Computed values

Crystal & Space group & System & observed & Theory & Remark & Result \\
\hline
TlHSe & Pm & on the lattice of CsHSe & - & PBE0 & - & theoretical E$_{gap}$ 2.2 eV \\
BiMg$_2$ZrO$_6$ & R3 & - & - & r2SCAN shifted to the HSE06 gap & - & ordinary refractive index at 589 nm 2.47; index of refraction for c-polarized light (589 nm) 2.31 \\
YAu$_5$ & P4/mmm & - & - & HSE06 & - & lowest ω$_{opt}$(Γ) (< 0 if imaginary) 51.87 cm^-1 \\
tetragonal Al$_2$S$_3$ & - & - & - & r2SCAN & - & u$_{rms}$ of Al along c at 298 K 0.085 angstrom; square root of the mean-square displacement (MSD) of Al along an axis normal to c at 298 K 0.088 angstrom; u$_{rms}$ of S along c at 298 K 0.079 angstrom; square root of the mean-square displacement (MSD) of S along an axis normal to c at 298 K 0.081 angstrom \\
NbMnNi & Imma & - & - & r2SCAN & - & number of 4d electrons per niobium atom in filled states 4.4; centre of gravity of the occupied Nb 4d states with respect to the Fermi energy -2.15 eV; number of 3d electrons per manganese atom in filled states 5.7; centre of gravity of the occupied Mn 3d states with respect to the Fermi energy -2.81 eV; number of 3d electrons per nickel atom in filled states 8.7; centre of gravity of the occupied Ni 3d states with respect to the Fermi energy -2.59 eV \\
MgIn$_3$ & I4/mmm & cell parameters taken from TiIn$_3$ & - & PET-OMAD-S (machine-learned potential) & - & lowest ω$_{opt}$(Γ) (< 0 if imaginary) 73.28 cm^-1 \\
Na$_2$PtI$_6$ & R$\bar{3}$ & - & - & rVV10 & - & hole effective mass m$_h$* harmonically averaged over directions 0.540 m0; Hill shear modulus 8.10 GPa; Young's modulus (Voigt–Reuss–Hill average) 21.20 GPa; second-order elastic constant C$_{11}$ 30.64 GPa; second-order elastic constant C$_{12}$ 13.03 GPa \\
C-type Sc$_2$O$_3$ & - & Al interstitial defect & - & r2SCAN with HSE06 band edges & - & ZPL for capture of a valence-band hole (initial charge state 0) 4.56 eV; reorganization energy for hole capture by the q = 0 defect 0.89 eV; avg. phonon energy (h⁺ capture at q = 0) 63 meV; lower-bound Huang-Rhys factor for capture of a hole by the defect with charge 0 14.1; vertical emission energy for radiative hole capture by the 0 state 3.67 eV \\
fcc Cu(110)/cubic Pd$_{16}$S$_7$(110) & - & - & - & r2SCAN+rVV10 & - & work of interfacial separation 3.16 J/m2; shortest nearest-neighbour distance across the interface 2.21 angstrom; junction contact potential -0.43 eV \\
ordered Sn$_{0.5}$Si$_{0.5}$O$_2$ & Cmmm & - & - & DD-RSH-CAM & - & median optical transition energy 14.91 eV \\
NiIr$_3$ & R$\bar{3}$m & - & - & r2SCAN & - & shear modulus G 194 GPa; modulus of elasticity 486 GPa; transverse contraction ratio 0.25; ρ$_{calc}$ 19.6 g/cc; bulk modulus −V(∂P/∂V) 326 GPa; universal anisotropy 0.29 \\
β-Al$_{0.75}$In$_{0.25}$GaO$_3$/β-In$_{0.25}$Ga$_{1.75}$O$_3$ heterojunction on a (010) β-Ga$_2$O$_3$ substrate & - & - & - & a dielectric-dependent hybrid + SOC & this method failed a lab check: barrier for holes & valence band offset (β-Al$_{0.75}$In$_{0.25}$GaO$_3$ relative to β-In$_{0.25}$Ga$_{1.75}$O$_3$) 0.037 eV \\
ordered Zr$_{0.5}$Ti$_{0.5}$Se$_{1.5}$Te$_{0.5}$ & P3m1 & - & - & LDA+SOC & doubtful: it includes the strain energy of another functional's geometry & formation energy from the elements -1.1 eV atom⁻¹ \\
wurtzite ZnSe & P63mc & - & ZnSe (zinc blende, F-43m): highest zone-centre phonon 205 cm⁻¹ (powder, 300 K, Raman scattering) & PBEsol & without LO-TO splitting & highest-frequency Γ mode without LO–TO splitting 214 cm^-1 \\
Ir$_2$Cu$_2$Zn$_3$ & P$\bar{1}$ & - & - & r2SCAN & - & reflectance at a wavelength of 450 nm 55 %; reflectance at a wavelength of 550 nm 55 %; reflectance at a wavelength of 633 nm 57 %; reflectance at a wavelength of 650 nm 57 % \\
Cs$_2$KNaOI$_2$ & Immm & - & - & r2SCAN & doubtful & hole effective mass m$_h$* harmonically averaged over directions 3.479 m0 \\
MgSb$_2$O$_6$ & P$\bar{3}$1m & - & MgSb2O6 (P42/mnm): volume 10.97 Å³/atom (diffraction) & r2SCAN & - & atomic volume 12 A^3/atom \\
Na$_3$Mg$_2$FeO$_6$ & C2/m & - & - & r2SCAN+U & - & m$_e$* at 5° from [101] 2.0 m0; b-axis electron effective mass 4.7 m0; m$_e$* at 10° from [10$\bar{1}$] 11 m0 \\
cubic K$_2$TeCl$_6$ & - & - & - & r2SCAN+rVV10 & - & B/G 2.03; longitudinal sound velocity 3.38 km/s; transverse sound velocity 1.84 km/s; average sound velocity 2.06 km/s; Debye temperature 201 K; glass limit of κ$_{lat}$ 0.43 W/mK \\
P61 In2Se3(10-10) on I-42d ZnGeAs2(110) & - & - & - & r2SCAN+rVV10 with HSE06 band edges & - & valence band offset (In$_2$Se$_3$ relative to ZnGeAs$_2$) -1.07 eV; conduction band offset (In$_2$Se$_3$ relative to ZnGeAs$_2$) -0.22 eV \\
Sc6Pd7Al16 & Fm-3m & - & - & r2SCAN & - & root-mean-square displacement of Sc along one axis at 298 K 0.085 angstrom; root-mean-square displacement of Pd along one axis at 298 K 0.080 angstrom; root-mean-square displacement of Al along one axis at 298 K 0.079 angstrom \\
YCuTeS & P2$_1$/c & H interstitial defect & - & r2SCAN with HSE06 band edges & - & ZPL for capture of a valence-band hole (initial charge state -1) 0.60 eV; reorganization energy for hole capture by the q = -1 defect 0.25 eV; classical hole capture barrier (q = -1) 0.13 eV; vertical emission energy for radiative hole capture by the -1 state 0.35 eV \\
LaPtSi & P2$_1$3 & - & - & r2SCAN & - & bare intraband plasma frequency ħω_p 1.64 eV; lowest bulk plasmon energy 13.44 eV; solar absorptance of an opaque sample 49 %; visible light transmittance of a 10 nm film 20 %; absorptive part ε$_2$ of the interband dielectric function averaged from 800 to 2500 nm 25 \\
HfSiS/1L BiOCl contact & - & - & - & r2SCAN+rVV10 & - & unrelaxed work of separation W$_{sep}$ 0.232 J/m2; out-of-plane spacing between the 2D layer and the electrode 3.231 angstrom; work function Φ of the contact 4.743 eV; change in E$_{vac}$ after adding the 2D layer -0.008 eV \\